According to r2SCAN meta-GGA, 2Ha-tantalum diselenide (wavelength: 775, thickness: 10) has a lowest principal plasma energy of 1.06 eV, a principal plasma energy ratio ħω_p,mid/ħω_p,max of 1, a width of the transparency window above the lowest plasmon of 0.50 eV, a 775 nm reflectivity of 24 %, a plasmonic FOM (−Re ε/Im ε) at 775 nm of 0.00 and a L* value of 59.
In the lab, Li2SiO3 (Cmc21) shows a volume of 9.83 Å³/atom (298 K, diffraction). According to r2SCAN+D3, Li2SiO3 (space group Cmc21) has a V/N of 10 A^3/atom.
According to r2SCAN meta-GGA, the 193Ir Mössbauer spectrum of IrFeSrO6 (space group P312) has an isomer shift (IS) at the Ir site relative to Ir metal of 0.97 mm/s.
According to r2SCAN+rVV10, C4H10CuIN2 (space group C2/m) has a calculated smallest direct band-gap energy Eg,dir of 2.41 eV and a bandgap calculated with spin–orbit coupling (SOC) of 2.40 eV.